Simulation summary

Task: estimate the r2SCAN+U and HSE06 result for MoSi2O6 [C2/c] (remark: has imaginary modes).
Answer: ε_∞ 3.33, optical index n 1.83, optical anisotropy Δn 0.033, reflectance R (hν < E_g) 0.085, optical polarizability 11.5 Å³ per formula unit and wavenumber of the highest-lying longitudinal polar phonon 1213 cm⁻¹

Task: estimate the r²SCAN result for RbEr(SeO3)Cl2 [P21/c].
Answer: elastic constant C44 5.2 GPa, elastic constant C55 8.7 GPa, elastic constant C66 15.8 GPa, elastic constant C15 -2.1 GPa, elastic constant C25 0.9 GPa and elastic constant C35 2.4 GPa

Task: estimate the PET-OMat-S (machine-learned potential) result for Cu₄KRbCl₄I₂ [No. 6] (ε_biax = +4.5% in the (100) plane).
Answer: strain energy per atom 4.286 meV per atom and avg. in-plane stress (+ = tension) 0.407 GPa

Task: estimate the PBEsol result for Cu₂MgGeSe₄ [No. 121].
Answer: volume per atom 22.2 Å³ per atom

Task: estimate the r2SCAN+rVV10 result for BiSnPt₂Ba [No. 11].
Answer: mean Bader basin volume V_Bader of Ba 25.5 Å^3, mean Bader basin volume V_Bader of Pt 26.5 Å^3, mean Bader basin volume V_Bader of Sn 20.7 Å^3 and mean Bader basin volume V_Bader of Bi 25.4 Å^3

Q: What does r²SCAN give for V₃Ta₃B₄ [No. 38]?
A: The modulus of rigidity is 206 GPa, the Young's modulus E is 493 GPa, the Poisson's ratio (μ) is 0.20, the volumetric mass density is 10.9 g/cm³, the bulk modulus (K) is 273 GPa and the universal anisotropic index is 0.07.

Task: estimate the r2SCAN+rVV10 with HSE06 band edges result for cubic germanium(110)/mullite-type Bi₂Al₄O₉(100).
Answer: E_v(Ge) - E_v(Bi₂Al₄O₉) 2.76 eV and E_c(Ge) - E_c(Bi₂Al₄O₉) -0.43 eV

Task: estimate the r2SCAN+U result for Mn₂MgNa₂O₆ [No. 12].
Answer: mean Bader basin volume V_Bader of Na 8.1 Å^3, mean Bader basin volume V_Bader of Mg 4.4 Å^3, mean Bader basin volume V_Bader of Mn 6.7 Å^3 and mean Bader basin volume V_Bader of O 14.1 Å^3

Task: estimate the r2SCAN+rVV10 result for the cubic sodium fluoride (100)/trigonal MgO₂H₂(0001) interface, lattice match 2.
Answer: work of separation (WoS) 0.434 J/m2, shortest nearest-neighbor distance across the interface 1.76 Å and interfacial dipole energy 0.655 eV

Task: estimate the r2SCAN with HSE06 band edges result for HfC on 3C-SiC(001) (remark: this method failed its lab check).
Answer: E_c − E_F at the interface 0.03 eV and E_F − E_v at the interface 2.19 eV

Task: estimate the PET-MAD-S 1.6+D3(BJ) (machine-learned potential) result for CO2 [R-3c] (at 0.5 GPa).
Answer: volume per atom 13.6 Å³ per atom
Experimentally, CO2 (Pa-3) at ambient pressure has a volume of 14.82 Å³/atom (150 K, diffraction).

Q: What does r²SCAN give for Ti6Mn5Rh [Immm]?
A: The d ln μ/d ln V of the magnetic moment μ is 6.07 and the bulk modulus (K) is 105 GPa.

Q: What does r2SCAN+rVV10 give for Hf₈CsN₁₀ [No. 160]?
A: The modulus of rigidity is 55 GPa and the Young's modulus E is 144 GPa.

Task: estimate the r²SCAN result for InAuAgZr [No. 216].
Answer: reflectance dip wavelength 650 nm and reflectance at the dip 46 %

Q: What does r²SCAN give for Hf2RhSi2 [P4/mbm]?
A: The orbital-resolved DOS at E_F for Hf 5d (eV⁻¹ per Hf atom) is 0.63, the orbital-resolved DOS at E_F for Rh 4d (eV⁻¹ per Rh atom) is 0.55 and the orbital-resolved DOS at E_F for Si 3p (eV⁻¹ per Si atom) is 0.11.

Q: What does r2SCAN+rVV10 give for ScMg₂Cl₆ [No. 2]?
A: The electron effective mass along [010] is 3.3 mₑ and the conduction-band effective mass at 14° from [101̄] is 34 mₑ.